DFT results

| Crystal | Space group | Case | Functional | Remark | Result | measured |
|---|---|---|---|---|---|---|
| cupric sulfate | C2/c, no. 15 | - | r²SCAN | - | modulus of elasticity in shear 20.1 GPa; Young's modulus of elasticity 49.1 GPa; negative ratio of transverse to axial strain 0.22; mass per unit volume 3.45 g cm⁻³; bulk modulus under hydrostatic loading 26.3 GPa; universal anisotropy index (5G_V/GR + KV/KR − 6) 7.0 | CuSO4 (chalcocyanite, Pnma): density = 3.902 g/cm³ (synthetic, from X-ray cell) |
| Tb7P2S6 | Fm-3m, no. 225 | - | r²SCAN | 4f moments left out | magnetization M 0.0 μB per atom | - |
| Ge3Sn8C | P3m1, no. 156 | - | MACE-MPA-0 (machine-learned potential) | - | lowest optical-branch frequency at the BZ center (negative for an imaginary mode) 17.41 cm-1 | - |
| Sc4PtSnO | Cmcm, no. 63 | - | r²SCAN | - | DOS at the Fermi level 0.48 per eV per atom | - |
| BiMn7O12 | Cm, no. 8 | - | r²SCAN+U | - | product of resistivity and electron mean free path along the least favourable axis 74.4 ×10⁻¹⁶ Ω m²; current spin polarisation P 100 % | - |
| calcium hydroxide chloride(11-20) slab | P63mc, no. 186 | CaOHCl-terminated, with CaOHCl beneath, from the bulk band edges | r²SCAN | - | surface ionization potential 6.9 eV | - |
| Cu13Ga2 | P-1, no. 2 | - | r²SCAN | - | 3d-projected local density of states at the Fermi level per eV per copper atom 0.10; 4s-projected local density of states at the Fermi level per eV per gallium atom 0.084; 4p-projected local density of states at the Fermi level per eV per gallium atom 0.45 | - |
| manganese tungsten oxide(011) slab | P2/c, no. 13 | O-terminated, with Mn beneath | r²SCAN+U | - | surface energy γ 0.9 J m-2 | - |
| Sc2Bi | I4/mmm, no. 139 | - | r²SCAN | - | Sc 3d electron count per atom (filled states) 1.9; occupied Sc 3d band center relative to the Fermi level -1.47 eV; Bi 6s electron count per atom (filled states) 1.6; occupied Bi 6s band center relative to the Fermi level -11.69 eV; Bi 6p electron count per atom (filled states) 4.0; occupied Bi 6p band center relative to the Fermi level -3.30 eV | - |
| iron diantimonide | I4/mcm, no. 140 | - | SCAN | - | mean density of states in a window of roughly ±0.2 eV centred on EF 0.478 states/eV per atom; spin polarization P close to the Fermi level -26.60 %; largest atomic spin magnetic moment 2.767 μB | - |
| Tl2SnTeSe | P21/m, no. 11 | - | r²SCAN+rVV10 | - | product of resistivity and electron mean free path along the least favourable axis 461 ×10⁻¹⁶ Ω m² | - |
| Sr3In | P4/mmm, no. 123 | - | r²SCAN | - | μ0M 0.015 T; DOS spin polarization at EF 18 % | - |
| Na3Ca2PaSe6 | C2/m | - | r²SCAN+rVV10 | - | heat of formation -1.8 eV/atom | - |
| ramsdellite titanium(IV) oxide | - | - | PET-OMAD-S (machine-learned potential) | - | mean atomic volume 11 A^3/atom | volume = 11.43 Å³/atom (diffraction) |
| C24H31KN4O16 | P-1, no. 2 | - | r²SCAN+rVV10 | - | average net Bader charge per K atom 0.90 e; average net Bader charge per C atom 0.37 e; average net Bader charge per O atom -0.83 e; average net Bader charge per N atom 0.33 e; average net Bader charge per H atom 0.07 e | - |
| InGaO3 | R3c | - | HSE | - | computed band gap Eg 3.4 eV | InGaO3 (β-Ga2O3 type, C2/m): band gap = 3.3 eV (approximate) |
| BaPd6Si4 | P-6m2 | In substituting for Si (8-fold site), 1 in 12 | optB88-vdW | - | mean density of states in a window of roughly ±0.4 eV centred on EF 0.411 states/eV per atom | - |
| Y4Ag3Al | Pmm2, no. 25 | - | r²SCAN | - | DOS at the Fermi level 0.85 per eV per atom | - |
| BaCoV2O8 | P-3, no. 147 | - | r²SCAN+U | - | μ_Co 0.95 μB | - |
| alpha-quartz germanium(IV) oxide | - | Cl-for-O substitution | HSE | - | (-/+) level relative to the valence band maximum 4.57 eV; (-/+) level's depth below the conduction band minimum 1.02 eV | - |
| C6H4N2O4 | P21/c, no. 14 | at 1.5 GPa | HSE06+D3 | - | average electron effective mass 2.20 m_e | - |
| Na2GeClBr3 | Immm, no. 71 | - | r²SCAN | - | heat of formation -1.3 eV/atom | - |
| ScWB4 | Pbam, no. 55 | - | r²SCAN | - | computed smallest direct gap 0.41 eV | - |
| BaCu2MnCl8 | C2/m, no. 12 | - | HSE | - | maximum absolute local magnetic moment on Mn (atomic-sphere integration) 4.40 μB; maximum absolute local magnetic moment on Cu (atomic-sphere integration) 0.66 μB | - |
| La2NiAu3Al4 | P-4m2, no. 115 | - | r²SCAN | - | 5d-projected local density of states at the Fermi level per eV per lanthanum atom 0.99; 4f-projected local density of states at the Fermi level per eV per lanthanum atom 0.079; 3d-projected local density of states at the Fermi level per eV per nickel atom 0.69; 5d-projected local density of states at the Fermi level per eV per gold atom 0.10; 3p-projected local density of states at the Fermi level per eV per aluminum atom 0.50 | - |
| AgAu7Zn2 | I4/mmm, no. 139 | - | r²SCAN | - | heat of formation -0.1 eV/atom | - |
| HfTiRu2 | Fm-3m, no. 225 | - | r²SCAN | - | ε2^inter(3 eV) 28; ε2^inter(5 eV) 16 | - |
| Ta2WC3 | P-3m1, no. 164 | - | r²SCAN | - | magnetization M 0.0 μB per atom | - |
| TaNb3Se2 | P4mm, no. 99 | - | r²SCAN | - | mean atomic volume 20 A^3/atom | - |
| ZrCuGa | P-6m2, no. 187 | - | HSE | - | K0 126 GPa | - |
| LuAgSn | P-62m, no. 189 | - | PBEsol+SOC | - | temperature coefficient of resistance (TCR) at room temperature 0.35 % per K; electrical resistivity at 77 K 7.6 μΩ·cm; 8 nm wire resistivity at room temperature along the best of three axes 45 μΩ·cm; current-weighted average electron MFP ⟨ℓ⟩ at room temperature 17 nm; Drude relaxation time at room temperature 33 fs; κel at room temperature from the Wiedemann–Franz relation 20 W/mK | - |
| Fddd Ag2SeO4(011) on I-42d CuInSe2(110) | - | - | r²SCAN+rVV10 | - | work of interfacial separation 0.849 J m-2; shortest interatomic distance across the interface 2.21 Å; interface dipole potential step ΔV 0.179 eV | - |